Simulation summary

Calculations on CsCl-type CsBr (Pm-3m) with GW (G₀W₀@PBE) yield a calculated energy band gap of 6.67 eV. In experiments on it, the band gap is 7.18 eV. Calculations on Al2AsSb (P-4m2) (under biaxial strain of +2% in the (001) plane, other dimensions fixed) with GW (G₀W₀@PBE) yield a calculated energy band gap of 1.34 eV. Calculations on NaTlO2 (R-3m) (4.5 GPa) with PBE0@PBE yield a calculated energy band gap of 2.58 eV. Calculations on MgGeN2 (R-3m) with HSE06@PBE yield a calculated energy band gap of 3.66 eV. When MgGeN2 (Pna21) is measured, the band gap is 4.28 eV (film, optical transmittance). With r2SCAN+rVV10, we obtain for TlFe2S2 (Cmmm) a calculated energy band gap of 0.00 eV. Calculations on NaLi2Sb (Fm-3m) with DFT-r2SCAN yield a calculated energy band gap of 1.19 eV. With DFT-r2SCAN, we obtain for Ca2Ga2As (P-3m1) a calculated energy band gap of 0.00 eV. Calculations on zinc-blende BP (F-43m) with DFT-HSE06 yield a calculated energy band gap of 2.07 eV. As measured, it has a band gap of 2.0 eV (adamantine, 300 K). Calculations on Mg2ScCl7 (C2/m) with DFT-HSE06 yield a calculated energy band gap of 4.96 eV. With r2SCAN+rVV10, we obtain for Bi2O2Se (I4/mmm) a calculated energy band gap of 0.86 eV. With DFT-r2SCAN, we obtain for LaSiP3 (P21/c) a calculated energy band gap of 0.96 eV. Calculations on cubic Rb2Te (-2% [001] uniaxial strain) with DFT-HSE06 yield a calculated energy band gap of 2.59 eV. Experiment gives unstrained Rb2Te (phase not stated) a band gap of 3.3 eV. With DFT-HSE06, we obtain for CuNbI2Cl6 (Cm) a calculated energy band gap of 1.51 eV. Calculations on Li2PbSnTe3 (Pnma) with r2SCAN+rVV10 yield a calculated energy band gap of 1.02 eV. With DFT-PBEsol, we obtain for MoGe2 (Pnma) (+3.6% uniaxial strain along [100], other dimensions held) a calculated energy band gap of 0.00 eV. Experiment gives unstrained MoGe2 (phase not stated) a band gap of 0 eV (metallic, no gap). With DFT (LDA), we obtain for BaMg2Bi2 (P-3m1) a calculated energy band gap of 0.56 eV. Calculations on SrCuScS3 (Cmcm) with DFT-HSE06 yield a calculated energy band gap of 1.89 eV. In experiments on SrCuScS3 (Cmcm), the band gap is 2.24 eV (powder, diffuse reflectance). Calculations on β-Hg(IO3)2 with G0W0 with spin-orbit coupling yield a calculated energy band gap of 4.40 eV. With GW (G₀W₀@PBE), we obtain for MgBe2N2 (P-3m1) (-1% [0001] uniaxial strain) a calculated energy band gap of 5.71 eV. With DFT-PBE, we obtain for Ta8C5 (R-3m) a calculated energy band gap of 0.00 eV. Calculations on CuMoCl4 (Cmcm) with r2SCAN+U+rVV10 yield a calculated energy band gap of 1.67 eV. Calculations on KPd2Ge2 (I4/mmm) with DFT-r2SCAN yield a calculated energy band gap of 0.00 eV. Calculations on TiNbMoC2 (R3m) with DFT-r2SCAN yield a calculated energy band gap of 0.00 eV. Calculations on altaite (PbTe) with GLLB-SC yield a calculated energy band gap of 1.34 eV. In the lab, it shows a band gap of 0.19 eV (rock salt, 4 K, earlier experiment).